Computed values

ScZrN in R3m, rhombohedral was studied in DFT (r2SCAN) (remark: the magnetic order is undecided), where its net spin moment equals 0.00 Bohr magnetons per atom. Within HSEsol, CrTaAs2 in P-3m1 is found to have a net spin moment of 0.00 Bohr magnetons per atom. Within DFT (PBEsol), HfTi$_{2}$Nb$_{4}$Mo in R-3m, rhombohedral is found to have a net spin moment of 0.00 Bohr magnetons per atom. manganese thiophosphate in P-31m, trigonal was studied in r²SCAN+rVV10, where its net spin moment equals 0.00 Bohr magnetons per atom. FeB-type YPt in Pnma was studied in r²SCAN+rVV10, where its net spin moment equals 0.00 Bohr magnetons per atom. Within r²SCAN+rVV10, rhombohedral Bi3CeK4S8 in No. 166 is found to have a net spin moment of 0.06 Bohr magnetons per atom. Within r²SCAN+U, Mn3Fe5O12 in P1 is found to have a net spin moment of 0.00 Bohr magnetons per atom. AcPb$_{3}$ in R-3m, rhombohedral was studied in DFT (r2SCAN), where its net spin moment equals 0.00 Bohr magnetons per atom. Y5Co3 in I4/mcm was studied in DFT (r2SCAN), where its net spin moment equals 0.13 Bohr magnetons per atom. La3GaP in C2/m was studied in r²SCAN+rVV10, where its net spin moment equals 0.00 Bohr magnetons per atom. Zn$_{9}$Ga$_{4}$Te$_{11}$ in Pmm2, orthorhombic was studied in r²SCAN+rVV10, where its net spin moment equals 0.00 Bohr magnetons per atom. Within DFT (r2SCAN), TaCoCuAl in F-43m, cubic is found to have a net spin moment of 0.00 Bohr magnetons per atom. Within DFT (PBEsol), Ce$_{2}$PdRh$_{5}$B$_{2}$ in I4/mmm, tetragonal is found to have a net spin moment of 0.10 Bohr magnetons per atom. Fe$_{9}$O$_{10}$ in P-1, triclinic was studied in r²SCAN+U+rVV10, where its net spin moment equals 0.00 Bohr magnetons per atom. Cs2MnCl4Br2 in I4/mmm was studied in hybrid DFT (HSE06), where its net spin moment equals 0.33 Bohr magnetons per atom. Fe5Al4Si in P4/mmm was studied in vdW-DF-cx, where its net spin moment equals 0.25 Bohr magnetons per atom. Within r²SCAN+U+rVV10, RbCaFe$_{2}$Br$_{8}$ in P-1, triclinic is found to have a net spin moment of 0.00 Bohr magnetons per atom. Within DFT (r2SCAN), Ni2Zn3Sn2 in P63/mmc is found to have a net spin moment of 0.00 Bohr magnetons per atom. the (0001) RhNi$_{3}$ surface in P6$_{3}$/mmc, hexagonal (slab thickness = 6.1 Å) was studied in DFT (PBEsol), where its net spin moment equals 0.77 Bohr magnetons per atom. cubic perovskite SrFeO3 in Pm-3m was studied in r²SCAN+U, where its net spin moment equals 0.80 Bohr magnetons per atom. When it is measured, the saturation moment per atom is 0.7 μB (in a saturating field, 4 K, pulsed-field magnetization along [111]). calcium gadolinium oxoborate in Cm, monoclinic was studied in r²SCAN0 (remark: in its own antiferromagnetic order), where its net spin moment equals 0.00 Bohr magnetons per atom. Within DFT (r2SCAN), CrMnAs in P4/nmm, tetragonal is found to have a net spin moment of 0.00 Bohr magnetons per atom. CoNi$_{2}$ in C2/m, monoclinic was studied in DFT (r2SCAN), where its net spin moment equals 1.08 Bohr magnetons per atom. Within HSE06+D3, trigonal AlZn2CsTe4 in No. 154 is found to have a net spin moment of 0.00 Bohr magnetons per atom. Zr$_{3}$Al$_{3}$N in Fd-3m, cubic was studied in DFT (r2SCAN), where its net spin moment equals 0.00 Bohr magnetons per atom. La3LuCo4Sn2 in Amm2 was studied in DFT (r2SCAN) (remark: doubtful: it relaxed to a cell whose proportions differ from the given one's by over 8%), where its net spin moment equals 0.38 Bohr magnetons per atom. Within DFT (r2SCAN), TlCoVS$_{3}$ in P2$_{1}$/m, monoclinic is found to have a net spin moment of 0.00 Bohr magnetons per atom. Within r²SCAN+U, Cu4MgTa3O12 in R3 is found to have a net spin moment of 0.00 Bohr magnetons per atom. Within DFT (r2SCAN), calcium dioxide in I4/mmm, tetragonal is found to have a net spin moment of 0.00 Bohr magnetons per atom. Mn3Fe6Co2Ni4 in P-1 was studied in DFT (PBEsol) (remark: doubtful), where its net spin moment equals 0.70 Bohr magnetons per atom. Within r²SCAN+rVV10, monoclinic UPb2Li3Se6 in No. 12 is found to have a net spin moment of 0.00 Bohr magnetons per atom. Zn2NiMn3O8 in C2/m was studied in r²SCAN+U, where its net spin moment equals 0.64 Bohr magnetons per atom.